Simulation summary

Fe6IrO12 (R-3, no. 148) | r2SCAN | D_calc: 6.23 g/cm3 | atomization energy per atom: 5.05 eV/atom
zinc blende boron phosphide (F-43m, no. 216), V_P defect, in the growth that favours it most | r2SCAN with HSE06 band edges (remark: further charges may be stable) | energy of defect formation with the Fermi level at the gap centre: 4.81 eV
AgBaGa2 (R-3m, no. 166) | r2SCAN | absorptive part of the interband relative permittivity at 3 eV: 9.8 | absorptive part of the interband relative permittivity at 5 eV: 5.9
CuLa2Ru (Amm2, no. 38) | r2SCAN | CIELAB lightness: 82 | a*: 0.00 | b*: 1 | chroma in the CIE L*a*b* colour space: 2
CoO12TiV4 (C2, no. 5) | r2SCAN+U | μ_Co: 2.60 μ_B
Al2RhZr (P4/mmm, no. 123) | LDA | DOS within ~0.4 eV of EF: 0.575 states/eV per atom
Br6IrNaRb (P312, no. 149) | HSE06 | magnitude of the largest Ir magnetic moment within atomic spheres: 0.63 μ_B
Ag2BiSbTe4 (I-4m2, no. 119) | r2SCAN+rVV10 | Te 5p partial density of states at the Fermi level per eV per Te atom: 0.18
RbMgScCl6 (P312) | r2SCAN+rVV10 | E_f: -2.40 eV/atom
In23C40F37 (P-1) | r2SCAN+rVV10 | calculated band gap: 0.00 eV
F2O5Sb4 (P2_1/c, no. 14) | r2SCAN+rVV10 | principal EFG component Vzz at the F site: 9.09 ×10²¹ V/m² | fluorine electric field gradient (EFG) asymmetry parameter: 0.04
MgIn3Ga (P-1) | r2SCAN | bulk modulus: 44 GPa
a-Ge22S39Sb20Se19 | r2SCAN+rVV10 (remark: a learned potential made the glass) | clamped-ion relative permittivity: 8.25 | εs: 16.8
BiHfZr (I4mm, no. 107), V_Zr[0] defect, 27-atom cell | rev-vdW-DF2 | DOS within ~0.4 eV of EF: 0.718 states/eV per atom
Ba2Ge2Sr (C2/c, no. 15) | r2SCAN | Sr quadrupolar coupling constant CQ (absolute value): 34.7 MHz | highest NQR transition frequency for Sr: 5.32 MHz | principal EFG component Vzz at the Ge site: 8.42 ×10²¹ V/m² | germanium electric field gradient (EFG) asymmetry parameter: 0.93 | Ge quadrupolar coupling constant CQ (absolute value): 39.9 MHz | highest NQR transition frequency for Ge: 6.16 MHz
Ga4IrNiSr2 (Amm2, no. 38), 193Ir Mössbauer spectroscopy | r2SCAN | Ir Mössbauer isomer shift with respect to iridium metal: 0.67 mm/s
AgCs5O2Te (P4/mmm, no. 123) | GAM (remark: doubtful) | hole effective mass (harmonic mean over directions): 1.877 m_0
F8GaPaTl2 (I-4m2, no. 119) | r2SCAN | basal-plane hole effective mass: 2.9 m_0 | hole mass parallel to the c-axis: 1.8 m_0
PrBr3(10-10)/WSe2(0001) | r2SCAN+rVV10 with HSE06 band edges (remark: 4f levels left out) | ΔEv (PrBr3 relative to WSe2): -2.60 eV | ΔEc (PrBr3 relative to WSe2): 0.30 eV
Y3CuO (Cmcm), (100) surface, 3.6 Å film | r2SCAN | mean NN distance: 2.378 Å | z_max − z_min of the slab's atomic positions: 2.521 Å | shortest interatomic distance: 2.188 Å
At3Br2Tl5 (C2/m, no. 12) | r2SCAN+rVV10 | centroid of the occupied Br 4p PDOS (E_VBM = 0): -2.29 eV
BaCu2GeS4 (I-42m) | r2SCAN | ΔE_hull: 63 meV/atom | atomization energy per atom: 4.10 eV/atom | D_calc: 4.50 g/cm3 [observed: BaCu2GeS4 (trigonal): density 4.473 g/cm³ (from lattice parameters, X-ray)]
zirconium tritelluride (P2_1/m, no. 11) | r2SCAN+rVV10 | E_f: -0.83 eV/atom
rhombohedral bismuth (R-3m, no. 166), -1% biaxial strain in the (10-10) plane | PET-OMAD-S (machine-learned potential) | V/N: 34.0 Å^3/atom [observed: unstrained Bi (R-3m): volume 34.99 Å³/atom (4 K, diffraction)]